By experiment, one obtains for YbAl2Ge2 (P-3m1, 5 atoms per cell, 293 K, diffraction) a unit-cell volume of 106.9 Å³.
By experiment, one obtains for Co (fcc, Fm-3m, 4 atoms per cell, bulk) a unit-cell volume of 44.54 Å³.
By experiment, one obtains for Cs2V3O8 (P4bm, Z = 2, 294 K, diffraction) a unit-cell volume of 480.3 Å³.
By experiment, one obtains for CeSF (P4/nmm, 6 atoms per cell, diffraction) a unit-cell volume of 110.7 Å³.
Measurements on Fe2Nb (MgZn2 type, P63/mmc, 12 atoms per cell, inclusions in sintered Nd-Fe-B magnet) yield a unit-cell volume of 158.3 Å³.
By experiment, one obtains for Pu (ε, bcc, Im-3m, 2 atoms per cell) a unit-cell volume of 48.15 Å³.
By experiment, one obtains for Lu (hcp, P63/mmc, 2 atoms per cell, 298 K) a unit-cell volume of 58.98 Å³.
Measurements on ZnSe (diamond-like, F-43m, Z = 4) yield a unit-cell volume of 180.6 Å³.
By experiment, one obtains for RbH2PO4 (paraelectric tetragonal, I-42d, Z = 4, 150 K, 5 K above Curie temperature, neutron diffraction) a unit-cell volume of 417.4 Å³.
Measurements on Tl2Pd (I4/mcm, 12 atoms per cell, diffraction) yield a unit-cell volume of 259 Å³.
Measurements on Cr5B3 (I4/mcm, 32 atoms per cell, single crystal, 294 K, single-crystal X-ray diffraction) yield a unit-cell volume of 301.9 Å³.
By experiment, one obtains for Yb3Ag2 (P4/mbm, Z = 2, diffraction) a unit-cell volume of 284.9 Å³.
By experiment, one obtains for C12H12CuN2O8 (P-1, 35 atoms per cell, 296 K, diffraction) a unit-cell volume of 341 Å³.
By experiment, one obtains for TiC (Fm-3m, Z = 4, X-ray diffraction) a unit-cell volume of 81.05 Å³.
Measurements on Y2H2C (P-3m1, 5 atoms per cell, diffraction) yield a unit-cell volume of 69.41 Å³.
Measurements on ZnP2H12C4O14 (P-1, 33 atoms per cell, 300 K, diffraction) yield a unit-cell volume of 317.9 Å³.
By experiment, one obtains for KZr6I14 (Cmce, 84 atoms per cell, diffraction) a unit-cell volume of 2967 Å³.
Measurements on ZrNi2 (C15, Fd-3m, 24 atoms per cell, X-ray diffraction) yield a unit-cell volume of 328.8 Å³.
By experiment, one obtains for WO3 (HT (tetragonal, P4/nmm), P4/nmm, 8 atoms per cell, 1200 K) a unit-cell volume of 110.7 Å³.
Measurements on Ag2FeSnS4 (hocartite, stannite type, I-42m, Z = 2) yield a unit-cell volume of 361.1 Å³.
By experiment, one obtains for KBi2 (Fd-3m, 24 atoms per cell, powder XRD of crushed flux-grown crystals) a unit-cell volume of 863.7 Å³.
Measurements on CdGa2Se4 (I-4, 14 atoms per cell) yield a unit-cell volume of 353.8 Å³.
Measurements on Y(BH4)3 (β (high-temperature, fcc), Fm-3c, 128 atoms per cell) yield a unit-cell volume of 1334 Å³.
By experiment, one obtains for Ga2Pd5 (Pnma, Z = 4, diffraction) a unit-cell volume of 411.4 Å³.